{"compound": "MgNi3Be2", "space_group": "P4/mmm", "method": "PBEsol", "bulk resistivity at room temperature [μΩ cm]": 5}
{"compound": "TiMoGe4", "space_group": "P4/mmm", "method": "PBEsol", "bulk resistivity at room temperature [μΩ cm]": 20}
{"compound": "NbAl3", "space_group": "I4/mmm", "system": "keeping the CuAl3 lattice", "method": "PBEsol", "remark": "doubtful", "bulk resistivity at room temperature [μΩ cm]": 25}
{"compound": "rock-salt HfC", "space_group": "Fm-3m", "system": "+1.5% shear strain between [001] and [110]", "method": "PBEsol", "bulk resistivity at room temperature [μΩ cm]": 13, "experiment": "unstrained HfC (cubic, Fm-3m): resistivity = 40 μΩ cm (293 K)"}
{"compound": "Ga", "space_group": "Cmce", "system": "-1% uniaxial strain along [100]", "method": "PBEsol", "remark": "doubtful: the k-mesh, or the interpolation on it, may be too coarse", "bulk resistivity at room temperature [μΩ cm]": 13, "experiment": "unstrained Ga (Cmce): resistivity = 13.6 μΩ cm (298 K)"}
{"compound": "Zr2PbC MAX phase", "method": "PBEsol", "bulk resistivity at room temperature [μΩ cm]": 18}
{"compound": "Ti2TlC MAX phase", "method": "PBEsol", "bulk resistivity at room temperature [μΩ cm]": 11}
{"compound": "PtCu3", "space_group": "Pm-3m", "system": "+2.4% uniaxial strain along [001]", "method": "PBEsol", "bulk resistivity at room temperature [μΩ cm]": 4, "experiment": "unstrained PtCu3 (Pm-3m): resistivity = 2.7 μΩ cm (298 K, ordered, phonon part only)"}
{"compound": "Ra2IrH4", "space_group": "I4/mmm", "method": "r²SCAN", "bulk resistivity at room temperature [μΩ cm]": 16}
{"compound": "rock-salt HfN", "system": "under an applied pressure of 1.5 GPa", "method": "r²SCAN", "bulk resistivity at room temperature [μΩ cm]": 15, "experiment": "HfN (fcc, Fm-3m) at ambient pressure: resistivity = 33 μΩ cm"}
{"compound": "Ba2Al2I", "space_group": "P63/mmc", "method": "r²SCAN", "bulk resistivity at room temperature [μΩ cm]": 98}
{"compound": "B2 RuGa", "space_group": "Pm-3m", "method": "PBEsol", "bulk resistivity at room temperature [μΩ cm]": 11}
{"compound": "fluorite-type AuIn2", "system": "biaxial ε_∥ = -2%, (001) plane", "method": "r²SCAN", "bulk resistivity at room temperature [μΩ cm]": 7, "experiment": "unstrained AuIn2 (Fm-3m): resistivity = 8 μΩ cm (295 K, quoted from Jan et al.)"}
{"compound": "B2 MgLa", "space_group": "Pm-3m", "method": "r²SCAN", "bulk resistivity at room temperature [μΩ cm]": 60}
{"compound": "fcc Ti", "system": "biaxial ε_∥ = +0.8%, (111) plane", "method": "r²SCAN", "bulk resistivity at room temperature [μΩ cm]": 42, "experiment": "unstrained Ti (α hcp, P63/mmc): resistivity = 42 μΩ cm"}
{"compound": "LaPt2B2C", "space_group": "I4/mmm", "method": "PBEsol", "bulk resistivity at room temperature [μΩ cm]": 27}
{"compound": "Zr2AsN", "space_group": "P63/mmc", "method": "r²SCAN", "bulk resistivity at room temperature [μΩ cm]": 22}
{"compound": "body-centered cubic Nb", "method": "PBEsol", "bulk resistivity at room temperature [μΩ cm]": 16, "experiment": "resistivity = 12.5 μΩ cm (standard conditions)"}
{"compound": "HfTiGe2", "space_group": "P4/mmm", "method": "PBEsol", "bulk resistivity at room temperature [μΩ cm]": 43}
{"compound": "Ta2VCN2", "space_group": "P3m1", "method": "PBEsol", "bulk resistivity at room temperature [μΩ cm]": 24}
{"compound": "BaPtAs2", "space_group": "Cmcm", "method": "PBEsol", "bulk resistivity at room temperature [μΩ cm]": 33}
{"compound": "BaIr2B2", "space_group": "I4/mmm", "method": "r²SCAN", "bulk resistivity at room temperature [μΩ cm]": 28}
{"compound": "BaAu2", "space_group": "P6/mmm", "method": "PBEsol", "bulk resistivity at room temperature [μΩ cm]": 19}
{"compound": "AlB2-type TiB2", "space_group": "P6/mmm", "system": "at 4.5 GPa", "method": "PBEsol", "remark": "doubtful", "bulk resistivity at room temperature [μΩ cm]": 6, "experiment": "TiB2 (P6/mmm) at ambient pressure: resistivity = 6.6 μΩ cm (single crystal, 298 K, four-point ac impedance)"}
{"compound": "Li2MgZn", "space_group": "F-43m", "method": "PBEsol", "bulk resistivity at room temperature [μΩ cm]": 9}
{"compound": "TiZr3N4", "space_group": "I4/mmm", "method": "PBEsol", "bulk resistivity at room temperature [μΩ cm]": 18}
{"compound": "rhombohedral Sb", "space_group": "R-3m", "system": "+2% biaxial strain in the (10-10) plane, other dimensions held", "method": "PBEsol", "remark": "doubtful", "bulk resistivity at room temperature [μΩ cm]": 31, "experiment": "unstrained Sb (R-3m): resistivity = 40 μΩ cm (298 K)"}
{"compound": "NbMo3", "space_group": "Cmmm", "method": "PBEsol", "bulk resistivity at room temperature [μΩ cm]": 5}
{"compound": "AgCuSn2", "space_group": "P-3m1", "method": "PBEsol", "bulk resistivity at room temperature [μΩ cm]": 8}
{"compound": "bcc Li", "method": "r²SCAN", "bulk resistivity at room temperature [μΩ cm]": 10, "experiment": "resistivity = 8.55 μΩ cm (273 K, conductivity)"}
{"compound": "C49 TiSi2", "space_group": "Cmcm", "method": "PBEsol", "bulk resistivity at room temperature [μΩ cm]": 16, "experiment": "resistivity = 123 μΩ cm (C49)"}
{"compound": "LuMgNiIn4", "space_group": "P4/mmm", "method": "r²SCAN", "bulk resistivity at room temperature [μΩ cm]": 11}